DFT results

When V4InGeN2 (space group P-6m2) is calculated with PET-OMat-S (machine-learned potential), the Hill shear modulus is 93.43 GPa, the Young's modulus E in the Hill approximation is 234.6 GPa, the elastic stiffness c11 is 268.7 GPa, the elastic stiffness c12 is 101.4 GPa, the elastic stiffness c13 is 103.2 GPa and the elastic stiffness c33 is 287.7 GPa.

When PdSrZn₄ (space group P6̄m2) is calculated with PET-OMat-S (machine-learned potential), the Hill shear modulus is 28.48 GPa, the Young's modulus E in the Hill approximation is 74.48 GPa, the elastic stiffness c11 is 95.46 GPa, the elastic stiffness c12 is 45.78 GPa, the elastic stiffness c13 is 44.80 GPa and the elastic stiffness c33 is 122.1 GPa.

When Co₄NiPt (space group P6̄m2) is calculated with EAM (force field), the Hill shear modulus is 58.40 GPa, the Young's modulus E in the Hill approximation is 158.4 GPa, the elastic stiffness c11 is 253.0 GPa, the elastic stiffness c12 is 161.1 GPa, the elastic stiffness c13 is 128.9 GPa and the elastic stiffness c33 is 308.9 GPa.

We ran MACE-MPA-0 (machine-learned potential) on Co2AgSn4 (space group R-3m) and found that its Hill shear modulus is 37.89 GPa, its Young's modulus E in the Hill approximation is 98.84 GPa, its elastic stiffness c11 is 131.3 GPa, its elastic stiffness c12 is 56.70 GPa, its elastic stiffness c13 is 57.72 GPa and its elastic stiffness c33 is 152.3 GPa.

When Zr2Pt2SnSi (space group R3m) is calculated with MACE-MPA-0 (machine-learned potential), the Hill shear modulus is 56.04 GPa, the Young's modulus E in the Hill approximation is 150.0 GPa, the elastic stiffness c11 is 231.2 GPa, the elastic stiffness c12 is 119.6 GPa, the elastic stiffness c13 is 112.3 GPa and the elastic stiffness c33 is 244.9 GPa.

When zinc-blende BP (space group F4̄3m) is calculated with PBEsol, the Hill shear modulus is 163.6 GPa, the Young's modulus E in the Hill approximation is 371.2 GPa, the elastic stiffness c11 is 346.2 GPa, the elastic stiffness c12 is 80.78 GPa, the elastic stiffness c44 is 188.2 GPa and the νH is 0.135. Experiment gives BP (F-43m) a shear modulus of 157 GPa (polycrystal, derived from nanoindentation modulus and X-ray bulk modulus), a Young's modulus of 324 GPa, a C11 of 315 GPa (zincblende), a C12 of 100 GPa (zincblende, 298 K, Brillouin scattering), a C44 of 160 GPa (293 K) and a Poisson's ratio of 0.19.

We ran PET-OMat-S (machine-learned potential) on BaCd₄Ga₂In₂Sr (space group Amm2) and found that its Hill shear modulus is 19.34 GPa, its Young's modulus E in the Hill approximation is 49.67 GPa, its νH is 0.284, its vL (polycrystal) is 3.171 km s⁻¹, its aggregate shear-wave velocity VS is 1.741 km s⁻¹ and its Debye characteristic temperature from elastic data is 192.2 K.

We ran PET-OMat-S (machine-learned potential) on Co₈Nb₃Zn (space group P3m1) and found that its Hill shear modulus is 82.44 GPa, its Young's modulus E in the Hill approximation is 216.7 GPa, its elastic stiffness c11 is 336.6 GPa, its elastic stiffness c12 is 140.8 GPa, its elastic stiffness c13 is 118.3 GPa and its elastic stiffness c33 is 322.0 GPa.

We ran MACE-MPA-0 (machine-learned potential) on In₂IrMg₄Pt (space group P6̄m2) and found that its Hill shear modulus is 26.71 GPa, its Young's modulus E in the Hill approximation is 72.11 GPa, its elastic stiffness c11 is 128.7 GPa, its elastic stiffness c12 is 96.14 GPa, its elastic stiffness c13 is 31.78 GPa and its elastic stiffness c33 is 148.2 GPa.

When Bi₂Co₂ScTa (space group Pmn2₁) is calculated with PBEsol, the Hill shear modulus is 68.93 GPa, the Young's modulus E in the Hill approximation is 176.0 GPa, the νH is 0.277, the vL (polycrystal) is 4.435 km s⁻¹ and the aggregate shear-wave velocity VS is 2.465 km s⁻¹.

When AlB2-type B₂Y is calculated with SevenNet-0 (machine-learned potential), the Hill shear modulus is 105.9 GPa, the Young's modulus E in the Hill approximation is 256.7 GPa, the elastic stiffness c11 is 292.1 GPa, the elastic stiffness c12 is 74.79 GPa, the elastic stiffness c13 is 87.84 GPa and the elastic stiffness c33 is 251.2 GPa.

We ran HSE06+D3(BJ) on Na2ThBr3Cl3 (space group P31m) and found that its Hill shear modulus is 7.43 GPa, its Young's modulus E in the Hill approximation is 19.06 GPa, its ω_max(Γ) of the simulation cell is 272.5 cm⁻¹, its Na₂ThBr₆–Na₂ThCl₆ mixing energy (P3̄1m endmembers as reference) is 0.656 meV per atom and its νH is 0.283.

When CoCu₃Ti₄ (space group I4mm) is calculated with EAM (force field), the Hill shear modulus is 31.72 GPa, the Young's modulus E in the Hill approximation is 86.97 GPa, the elastic stiffness c11 is 196.5 GPa, the elastic stiffness c12 is 31.15 GPa, the elastic stiffness c13 is 105.3 GPa and the elastic stiffness c33 is 137.6 GPa.

We ran PET-OMat-S (machine-learned potential) on ClINa₂ (space group I4̄2d) and found that its Hill shear modulus is 2.53 GPa, its Young's modulus E in the Hill approximation is 7.13 GPa, its elastic stiffness c11 is 14.37 GPa, its elastic stiffness c12 is 12.22 GPa, its elastic stiffness c13 is 11.94 GPa and its elastic stiffness c33 is 14.83 GPa.

When La2Zn3Cd (space group P-6m2) is calculated with PET-OMat-S (machine-learned potential), the Hill shear modulus is 19.66 GPa, the Young's modulus E in the Hill approximation is 51.86 GPa, the ω_max(Γ) of the simulation cell is 159.5 cm⁻¹, the νH is 0.319, the vL (polycrystal) is 3.325 km s⁻¹ and the aggregate shear-wave velocity VS is 1.714 km s⁻¹.

We ran PET-OMat-S (machine-learned potential) on Ni₇Ti₅ (space group P3̄m1) and found that its Hill shear modulus is 68.92 GPa, its Young's modulus E in the Hill approximation is 181.5 GPa, its elastic stiffness c11 is 283.8 GPa, its elastic stiffness c12 is 108.2 GPa, its elastic stiffness c13 is 102.3 GPa and its elastic stiffness c33 is 291.4 GPa.

When As₃GaIn₄Sb₂ (space group R3m) is calculated with SOGGA, the Hill shear modulus is 22.35 GPa, the Young's modulus E in the Hill approximation is 58.65 GPa, the elastic stiffness c11 is 82.92 GPa, the elastic stiffness c12 is 38.57 GPa, the elastic stiffness c13 is 31.57 GPa and the elastic stiffness c33 is 98.55 GPa.

We ran HSE06 on YScAu2Ge2 (space group P3m1) and found that its Hill shear modulus is 56.69 GPa, its Young's modulus E in the Hill approximation is 144.4 GPa, its elastic stiffness c11 is 202.2 GPa, its elastic stiffness c12 is 102.9 GPa, its elastic stiffness c13 is 56.37 GPa and its elastic stiffness c33 is 149.8 GPa.

We ran MACE-MPA-0+D3(BJ) (machine-learned potential) on AsClTe (space group P3m1) and found that its Hill shear modulus is 11.88 GPa, its Young's modulus E in the Hill approximation is 30.51 GPa, its elastic stiffness c11 is 59.91 GPa, its elastic stiffness c12 is 22.86 GPa, its elastic stiffness c13 is 9.02 GPa and its elastic stiffness c33 is 29.07 GPa.

We ran PET-MAD-S 1.6 (machine-learned potential) on C₃MoNbW (space group Amm2) and found that its Hill shear modulus is 167.4 GPa, its Young's modulus E in the Hill approximation is 418.9 GPa, its νH is 0.251, its vL (polycrystal) is 6.954 km s⁻¹, its aggregate shear-wave velocity VS is 4.011 km s⁻¹ and its Debye characteristic temperature from elastic data is 598.5 K.

When ZnGeSe3 (space group R-3) is calculated with MACE-MPA-0 (machine-learned potential), the Hill shear modulus is 9.09 GPa, the Young's modulus E in the Hill approximation is 24.54 GPa, the elastic stiffness c11 is 90.41 GPa, the elastic stiffness c12 is 49.02 GPa, the elastic stiffness c13 is 8.49 GPa and the elastic stiffness c33 is 19.45 GPa.

We ran PET-MAD-S 1.6+D3(BJ) (machine-learned potential) on AgCd₂InS₄ (space group I4̄2m) and found that its Hill shear modulus is 12.11 GPa, its Young's modulus E in the Hill approximation is 34.02 GPa, its elastic stiffness c11 is 68.43 GPa, its elastic stiffness c12 is 55.89 GPa, its elastic stiffness c13 is 55.33 GPa and its elastic stiffness c33 is 66.16 GPa.

When Ag2Sn3SiAs6 (space group P1) is calculated with r2SCAN, the Hill shear modulus is 24.18 GPa, the Young's modulus E in the Hill approximation is 63.78 GPa, the ω_max(Γ) of the simulation cell is 370.4 cm⁻¹, the AgSn₂As₃–AgSi₂As₃ mixing energy (Cc endmembers as reference) is 7.417 meV per atom, the νH is 0.319 and the vL (polycrystal) is 4.057 km s⁻¹.

We ran PET-MAD-S 1.6 (machine-learned potential) on Nb6ReAl (space group Pm-3) and found that its Hill shear modulus is 38.48 GPa, its Young's modulus E in the Hill approximation is 106.2 GPa, its elastic stiffness c11 is 208.9 GPa, its elastic stiffness c12 is 117.2 GPa, its elastic stiffness c44 is 34.21 GPa and its νH is 0.380.